First-principles data

When K2GeSe3 (P-1) is calculated with hybrid DFT (HSE06), the calculated band gap is 2.66 eV.

We ran r2SCAN+rVV10 on CeLi2I8 (C2/m) and found that its minimum lithium–iodine bond distance d_min is 2.74 angstrom, its nearest-neighbour I–I distance is 2.78 angstrom and its minimum cerium–iodine bond distance d_min is 2.99 angstrom.

When a Hg vacancy defect (Vac_Hg) in InHg2CuS4 (Pmn2_1) (optimal growth conditions for forming the defect) is calculated with r2SCAN with HSE06 band edges, the formation energy with the Fermi level at midgap is 1.56 eV.

We ran r2SCAN+rVV10 on MnCdMgTe3 (P3m1) and found that its average QTAIM charge of Mg is 1.60 e, its average QTAIM charge of Cd is 0.60 e, its average QTAIM charge of Mn is 0.99 e and its average QTAIM charge of Te is -1.06 e.

We ran r2SCAN+rVV10 on a film of hexagonal Os(0001) on cubic CoSi2(111), fit 2 and found that its work of interfacial separation is 4.45 J m-2, its shortest film–substrate distance is 2.31 angstrom and its Φ(Os) − Φ(CoSi2) is 0.221 eV.

We ran SevenNet-0 (machine-learned potential) on SnSrSc2O6 (R3) and found that its softest optical mode frequency at q = 0 (negative if unstable) is 112.1 1/cm.

We ran r2SCAN+rVV10 on praseodymium calcium oxyborate (Cm) and found that its heat of formation is -3.24 eV/atom.

We ran DFT (r2SCAN) on AgAlS2O8 (C2/m) and found that its optical permittivity ε_opt is 2.68, its ε_ionic is 4.85, its refr. index is 1.64, its optical birefringence is 0.024, its R (below E_g) is 0.058 and its α_e is 12.4 Å³ per formula unit.

We ran hybrid DFT (HSE06) on Fe4OF7 (P2_1) and found that its maximum absolute site-projected moment within Fe spheres is 3.85 μ_B and its maximum absolute site-projected moment within O spheres is 0.20 μ_B.

When IrUGe (Pnma) is calculated with DFT (r2SCAN), the largest sphere-integrated spin magnetic moment is 1.94 μ_B and the energy change from the most favourable altermagnetic order to the most favourable competing order is -75 meV per magnetic atom. In experiments on it, the ordered moment is 0.36 μB (for U).

When Magnéli phase tetravanadium heptoxide is calculated with hybrid DFT (HSE06), the calculated band gap is 2.13 eV. When V4O7 (P-1) is measured, the band gap is 0.15 eV.

We ran hybrid DFT (HSE06) on Al3In4P2Sb5 (R3m) (lattice parameters set to In4Al3As2Sb5 values) and found that its calculated band gap is 0.00 eV.

We ran DFT-PBEsol on Os2PO5 (I41/amd) (remark: doubtful) and found that its reflectance at 589 nm is 28.80 % and its n at 589 nm is 2.718.

We ran DFT (r2SCAN) on AlAg4Mg (Amm2) and found that its electron-phonon resistivity at 300 K is 6.1 μΩ·cm.

When interstitial O complexed with a H interstitial defect (O_i–H_i) in beta-gallium(III) oxide (C2/m) is calculated with DFT (r2SCAN), the (+2/+1) CTL above the VBM is 0.08 eV and the (+1/−1) CTL above the VBM is 1.63 eV.

When SnInCu (F-43m) is calculated with DFT-PBEsol, the volume per atom is 21.1 Å3/atom.

We ran r2SCAN+rVV10 shifted to the HSE06 gap on PuMgNaCl6 (P-31c) and found that its direct absorption onset at α = 1 μm⁻¹ is 5.86 eV, its calculated absorption onset relative to the band gap is 2.22 eV, its direct absorption onset at α = 10 μm⁻¹ is 6.14 eV, its α_direct at λ = 589 nm is 0.00 per μm and its theoretical maximum power conversion efficiency of a 0.5 μm thick solar cell from direct absorption is 0.1 %.

When ZnPdRhY(110) (F-43m) (film thickness 9.1 Å) is calculated with DFT (r2SCAN), the surface energy per unit area is 1.13 J m-2.

We ran DFT (r2SCAN) on Rh2MgSc (Fm-3m) and found that its volume per atom is 15.6 Å3/atom.

When As4Se2S3 (C2/c) (-3.6% uniaxial strain along [100], other dimensions held) is calculated with r2SCAN+D3(BJ), the average nearest-neighbor distance is 2.298 angstrom, the minimum first-shell coordination distance d_min of Se is 2.353 angstrom and the distance from selenium to the furthest atom in its first coordination sphere is 2.442 angstrom.

When PuLa2Rb3S6 (C2/m) is calculated with r2SCAN+rVV10, the abs(m_spin) on Pu (SOC) is 4.57 μ_B and the total spin mag. moment incl. SO coupling is 4.86 μB per formula unit.

We ran DFT (r2SCAN) on Au9Hf (C2/m) and found that its electric field gradient V_zz at Hf is 5.70 ×10²¹ V/m², its abs(C_Q) for Hf is 465 MHz and its highest Hf NQR frequency is 96.4 MHz.

When FeKH4P4O14 (P-1) is calculated with r2SCAN+U+rVV10, the bulk/shear modulus ratio is 1.61, the longitudinal acoustic velocity is 5.22 km/s, the transverse elastic wave velocity v_t is 3.04 km/s, the mean acoustic wave velocity is 3.37 km/s, the T_Debye is 449 K and the κ_L,min is 1.3 W/m-K.

We ran r2SCAN+U on NiYBaO4 (I4mm) and found that its electric field gradient V_zz at Ni is 2.86 ×10²¹ V/m², its asymmetry parameter of the electric field gradient at Ni is 0.00, its abs(C_Q) for Ni is 11.2 MHz and its highest Ni NQR frequency is 5.61 MHz.

We ran DFT (r2SCAN) on BaPtN (P42/mmc) and found that its a-axis length is 3.862 angstrom, its c lattice constant is 8.434 angstrom, its density is 9.148 g cm⁻³ and its average nearest-neighbor distance is 2.240 angstrom.

We ran DFT (r2SCAN) on KSbB2O6 (Cc) and found that its abs(C_Q) for Sb is 93.7 MHz and its highest Sb NQR frequency is 25.1 MHz.

When Sn2NbTiAs2 (P4mm) ((001) in-plane biaxial strain of +3%) is calculated with hybrid DFT (HSE06), the volume per atom is 20.5 Å3/atom.

We ran r2SCAN+rVV10 with HSE06 band edges on the hexagonal SrIn2P2(0001)/monoclinic HfZrO4(001) [ferroelectric hafnia (100)] heterojunction and found that its ΔE_v (SrIn2P2 relative to HfZrO4) is 3.89 eV and its ΔE_c (SrIn2P2 relative to HfZrO4) is -0.823 eV.

We ran r2SCAN + SOC on holes in Al2SiO (I-42d) (remark: The undoped crystal's own electrons and holes change the coefficient by 10 μV/K or more up to 10²⁰ per cm³ at 300 K, up to 10²¹ at 600 K and up to 10²¹ at 900 K, and the second set's often at heavier doping and lower temperature too. Those values hang on the overlap, and on giving electrons and holes the same relaxation time. r2SCAN can close a real gap. HSE06 gives these bands no gap) and found that its (S²σ/τ)_max at room temperature is 4.1 ×10¹⁰ W/(m K² s), its (S²σ/τ)_max at T = 600 K is 15 ×10¹⁰ W/(m K² s) and its (S²σ/τ)_max at T = 900 K is 28 ×10¹⁰ W/(m K² s).

When Lu3HfPd4 (Cm) (+0.8% uniaxial strain along [001]) is calculated with DFT (r2SCAN), the volume per atom is 20.2 Å3/atom.

When AgRhBa3 (P2_1/m) is calculated with DFT (r2SCAN), the volume per atom is 37.3 Å3/atom.

When AcRh2Al5 (Immm) is calculated with DFT (r2SCAN), the electric field gradient V_zz at Ac is 30.5 ×10²¹ V/m², the asymmetry parameter of the electric field gradient at Ac is 0.36, the electric field gradient V_zz at Rh is -1.42 ×10²¹ V/m² and the asymmetry parameter of the electric field gradient at Rh is 0.18.